Simulation summary

compound, symmetry, case, expt., theory, remark, result
orthorhombic HgCdOSe, Pca2_1, "neutral vacancy on the Cd sublattice (VCd), under cadmium-rich conditions", -, r²SCAN, -, formation enthalpy 2.8 eV
GdSF, P4/nmm, -, -, r²SCAN, -, net magnetization 0.0 Bohr magnetons per atom
tetragonal MgHfGa2, P4/mmm, -, -, r²SCAN, -, density of states at the Fermi energy including spin-orbit interaction 0.29 per eV per atom
Pt5Sn, C2/m, -, -, AM05, -, formation energy from the elements -0.2 eV/atom
orthorhombic BaSr4U3O14, Cmce, -, -, r²SCAN, -, stiffness matrix element C44 60.9 GPa; stiffness matrix element C55 49.8 GPa; stiffness matrix element C66 54.1 GPa
C16H4Cl4N4, P-1, -, -, HSE06+D3, doubtful, hole effective mass (harmonic mean over directions) 1.343 m₀
rhombohedral CsPt2Se3, R-3m, "temperature: 300, mass of: Cs, mass: 39.1", -, "Boltzmann equation in r2SCAN, with Cs's mass set to 39.1", -, "wave-like tunneling fraction of the lattice thermal conductivity at 300 K from the Boltzmann transport equation in r2SCAN with the mass of one element altered 3.48 %; Γ_4ph/Γ_total of heat-carrying phonons at 300 K (r2SCAN, BTE, mass of one element changed) 9.9 %; Λ50 at 300 K (phonon BTE, r2SCAN, mass of one element changed) 45.6 nm; BTE-calculated LTC along the a axis at 300 K using r2SCAN with one element assigned a different mass 4.17 W/(m K); b-axis lattice thermal conductivity at 300 K (BTE, r2SCAN) with the atomic mass of one element changed 4.17 W/(m K); phonon thermal conductivity in the c direction at 300 K from the BTE with r2SCAN force constants and one element assigned a different mass 0.76 W/(m K)"
rhombohedral Ti2AlN, R3m, "neutral native Al interstitial (Al_i), 28-atom cell, chemical potentials of the pure elements", -, HSE06, doubtful: it includes the strain energy of another functional's geometry, formation enthalpy 1.9 eV
orthorhombic K2OsCOBr5, Pnma, -, -, r2SCAN+rVV10, -, modulus of rigidity (G) 6.4 GPa; Young's modulus E 17.1 GPa; Poisson ratio 0.34; mass per unit volume 4.31 g/cm^3; bulk modulus of elasticity 16.8 GPa; AU 0.38
trigonal barium magnesium niobium oxide (Ba3MgNb2O9), P-3m1, vacancy on the Nb sublattice (VNb), -, r2SCAN with HSE06 band edges, -, number of unpaired electrons in the +3 charge state 2; number of unpaired electrons in the +1 charge state 0.00; number of unpaired electrons in the 0 charge state 1; number of unpaired electrons in the -1 charge state 0.00; number of unpaired electrons in the -5 charge state 0.00
wurtzite InP, P63mc, +1% uniaxial strain along [1-100], unstrained InP (F-43m): volume 25.27 Å³/atom (diffraction), PBEsol, -, average volume per atom 25 Å^3/atom
tetragonal ScNi4Zn8, I4/mmm, -, -, r²SCAN, -, formation energy from the elements -0.3 eV/atom
hexagonal Y2Ni3Zn, P6_3/mmc, -, -, r²SCAN, -, unscreened Drude plasma energy 3.57 eV; lowest principal unscreened plasma frequency 2.96 eV; first (lowest) plasmon energy 13.86 eV; localised surface plasmon Q factor (−ε1/ε2) for 633 nm light 0.25; solar absorptance of an opaque sample 37 %; luminous transmittance of a 10 nm thick film 20 %
trigonal mercury(II) telluride (HgTe), P3_221, "substitutional Ag on the Hg site (AgHg), in the growth limit that most favours this defect", -, r2SCAN+rVV10 with HSE06 band edges, -, defect formation energy at mid-gap 0.04 eV
trigonal MgCdPdF6, P-31c, -, -, r²SCAN, -, main component Vzz of the EFG tensor at F -7.77 ×10²¹ V/m²; EFG asymmetry parameter η at the F site 0.79
CsCuZnTe2, Cmme, -, -, r2SCAN+rVV10, -, electron effective mass along c 0.25 m₀; electron effective mass along the a axis 0.29 m₀; me* along b 36 m₀